Simulation summary

[r²SCAN] Si2GeSn in R-3m, P_Si center (next to 1 Si and 3 Sn), substituted fraction x = 1/16: electronic DOS in a window of about ±0.4 eV centered on the Fermi energy = 0.179 states/eV per atom
[r²SCAN] BaScPd2Sb2 in P-3m1: mean atomic volume = 24.7 Å3/atom
[r2SCAN+rVV10] Ni2PtB3 in C2/m: formation energy from the elements = -0.13 eV/atom
[HSE06+SOC] trigonal Se in P3121, conduction-band electrons: largest ratio of power factor to scattering time at 300 K = 10 ×10¹⁰ W/(m K² s), largest ratio of power factor to scattering time at 600 K = 37 ×10¹⁰ W/(m K² s), largest ratio of power factor to scattering time at 900 K = 66 ×10¹⁰ W/(m K² s)
[SevenNet-l3i5 (machine-learned potential)] Nb2W2CN in I-4m2: lowest optical phonon frequency at Γ (imaginary shown as negative) = 45.77 1/cm
[r2SCAN+rVV10] calcium manganite (010)/thallium chloride (100) interface: W_sep = 0.62 J m-2, shortest interatomic distance across the interface = 2.33 Å, interface dipole = 2.64 eV
[r²SCAN] Nb4Ru in C2/m, Mössbauer signal from 99Ru nuclei: ruthenium isomer shift referenced to metallic ruthenium = 0.02 mm/s, quadrupolar coupling constant at the Ru nucleus = -0.10 mm/s, electric field gradient Vzz at Ru = -1.34 ×10²¹ V/m², η of the EFG at Ru = 0.60
[SevenNet-0 (machine-learned potential)] MgZrCoIn in F-43m, in the MgZrIrIn lattice: polycrystalline longitudinal elastic wave velocity vl = 4.071 km/s, transverse elastic wave velocity in the polycrystal = 1.408 km/s, Debye temperature derived from elastic moduli = 179.9 K
[HSE06+SOC] Ca6TeSe5 in C2/m, holes in the valence band: Seebeck coefficient at 900 K and a carrier concentration of 1e+18 cm⁻³ = 624 μV K⁻¹, Seebeck coefficient at 900 K and a carrier concentration of 1e+19 cm⁻³ = 427 μV K⁻¹, Seebeck coefficient at 900 K and a carrier concentration of 1e+20 cm⁻³ = 235 μV K⁻¹, Seebeck coefficient at 900 K and a carrier concentration of 1e+21 cm⁻³ = 83 μV K⁻¹
[HSE06] CoPO4 in P21: max. abs. magnetic moment per Co atom (within atomic spheres) = 2.98 μB, max. abs. magnetic moment per O atom (within atomic spheres) = 0.14 μB [experiment: CoPO4 (Pnma): ordered moment = 3.1 μB (for Co, neutron powder diffraction)]
[r²SCAN] Péligot's salt (KCrO3Cl): K/μ = 2.19, longitudinal sound velocity = 3.19 km/s, transverse sound velocity = 1.70 km/s, Debye-averaged speed of sound = 1.90 km/s, Debye temperature TD = 212 K, minimum phonon thermal conductivity = 0.52 W/m·K
[r²SCAN] WNi3Zn2 in P4/mmm: lowest optical phonon frequency at Γ (imaginary shown as negative) = 96.35 1/cm
[r2SCAN+rVV10 with HSE06 band edges] Bi2MoO6(100) covered by copper tantalum selenide (110): VBO (Cu3TaSe4 relative to Bi2MoO6) = 2.04 eV, CBO (Cu3TaSe4 relative to Bi2MoO6) = 1.39 eV
[r²SCAN] Sr3Ca2Pd2 in C2/m: Sr 4d PDOS at EF (states/eV/Sr atom) = 0.47, Ca 3d PDOS at EF (states/eV/Ca atom) = 0.26, Pd 4d PDOS at EF (states/eV/Pd atom) = 0.056
[r²SCAN] antiperovskite Ti3TlN: largest atom-resolved magnetic moment = 0.48 μB, spontaneous magnetization = 0.00 T, magnitude of the spin polarization at the Fermi level = 0.00 %, energy of the lowest non-ferromagnetic order relative to the ferromagnetic state = -14 meV per magnetic atom
[LAK] rock-salt PbTe in Fm-3m: mean atomic volume = 37.8 Å3/atom [experiment: volume = 29.18 Å³/atom (diffraction)]